- LaBiO₃ (space group R3c): HSE06 hybrid DFT calculated band gap 4.39 eV
- Ba₂(H₂PO₃)₂(C₂O₄) (space group C2/c): HSE06 hybrid DFT calculated band gap 5.42 eV
- Nb₂Mo₅ (space group I4/mmm), +1.6% uniaxial strain along [110], other dimensions held: r2SCAN meta-GGA calculated band gap 0.00 eV
- calcium triphosphide (CaP₃) (space group C2/m), (110) facet, 10.6 Å film: r2SCAN meta-GGA calculated band gap 0.00 eV
- Cu2Ga2Te3Se (space group C2): HSE06 hybrid DFT calculated band gap 1.32 eV
- calcium diazenide (CaN₂) (space group C2/c): HSE06 hybrid DFT calculated band gap 0.00 eV
- Ga₄SnSe₇ (space group Pc), on the r2SCAN+rVV10 structure: r2SCANh calculated band gap 2.69 eV; vs expt.: band gap 2.55 eV
- Rb₂LiGaF₆ (space group Fm3̄m), on the lattice of K2LiGaF6: rMGGAC calculated band gap 8.42 eV